- Nb2TaHfGe2 (I4mm): r²SCAN+SOC volume per atom 18 Å3/atom
- C2Si3 (R3m): PET-OMat-S (machine-learned potential) volume per atom 12 Å3/atom
- PtSn (P213): HISS volume per atom 19 Å3/atom; vs measured: PtSn (P63/mmc): volume = 19.78 Å³/atom (diffraction)
- CdN2H6Br2 (C2/m): r²SCAN+rVV10 volume per atom 13 Å3/atom
- CrP2N5 (P21/c): r²SCAN+rVV10 volume per atom 11 Å3/atom
- HfTi2Se6 (P-31m), P-31m order with 33% unlike pairs: r²SCAN+D3(BJ) volume per atom 23 Å3/atom
- LaO2 (Amm2): optB88-vdW volume per atom 16 Å3/atom
- PdRhW (Cmcm): r2SCAN volume per atom 15 Å3/atom
- La13Bi11O24Se12 (Amm2): HSE06 volume per atom 19 Å3/atom
- Ir2SrBaN2 (P-4m2): r2SCAN volume per atom 20 Å3/atom
- HfYN2 (R-3m): HSE06 volume per atom 13 Å3/atom
- MoCoO4Cl (P4/nmm): r²SCAN+U+rVV10 volume per atom 17 Å3/atom
- In2Au3Ba (Cmcm): r2SCAN volume per atom 25 Å3/atom
- AcTaO4 (C2/c): r²SCAN+rVV10 volume per atom 15 Å3/atom
- AlMnW (I4mm): r2SCAN volume per atom 13 Å3/atom
- Co3TaTi4 (P4/mmm): PBEsol volume per atom 14 Å3/atom